{"formula": "BaMn2Sb2 (I4/mmm, Z = 2, powder, Guinier X-ray diffraction)", "source": "lab-measured", "volume of the unit cell [Å³]": 281.1}
{"formula": "Th7Co3 (hexagonal, P63mc, 20 atoms per cell, X-ray diffraction)", "source": "lab-measured", "volume of the unit cell [Å³]": 516.3}
{"formula": "NpRu2 (Fd-3m, Z = 8, diffraction)", "source": "lab-measured", "volume of the unit cell [Å³]": 412.8}
{"formula": "Sr3P2O8 (R-3m, hexagonal axes, 39 atoms per cell, diffraction)", "source": "lab-measured", "volume of the unit cell [Å³]": 497.8}
{"formula": "H5C4O2F (P21/c, 48 atoms per cell, 150 K, diffraction)", "source": "lab-measured", "volume of the unit cell [Å³]": 480.5}
{"formula": "PtS2 (P-3m1, 3 atoms per cell, diffraction)", "source": "lab-measured", "volume of the unit cell [Å³]": 54.38}
{"formula": "Ca3Cu8Sn4 (P63mc, 30 atoms per cell, X-ray diffraction)", "source": "lab-measured", "volume of the unit cell [Å³]": 557.3}
{"formula": "GeAsSe (Pnna, Z = 8, diffraction)", "source": "lab-measured", "volume of the unit cell [Å³]": 598.5}
{"formula": "TiH2 (I4/mmm, Z = 2, 80 K)", "source": "lab-measured", "volume of the unit cell [Å³]": 43.72}
{"formula": "CdSe2 (pyrite type, Pa-3, Z = 4, high-pressure phase)", "source": "lab-measured", "volume of the unit cell [Å³]": 289.5}
{"formula": "AgMg (β, cP2, Pm-3m, 2 atoms per cell)", "source": "lab-measured", "volume of the unit cell [Å³]": 36.26}
{"formula": "BaCaC2O6 (P31m, Z = 12, diffraction)", "source": "lab-measured", "volume of the unit cell [Å³]": 1614}
{"formula": "Pb10(PO4)6F2 (apatite, P63/m, 42 atoms per cell)", "source": "lab-measured", "volume of the unit cell [Å³]": 601.4}
{"formula": "AlAsO4 (P3121, Z = 3, diffraction)", "source": "lab-measured", "volume of the unit cell [Å³]": 246.2}
{"formula": "Zr3Ga2 (P4/mbm, 10 atoms per cell, diffraction)", "source": "lab-measured", "volume of the unit cell [Å³]": 199.4}
{"formula": "RhAs3 (CoAs3 type (D02), Im-3, Z = 8)", "source": "lab-measured", "volume of the unit cell [Å³]": 604}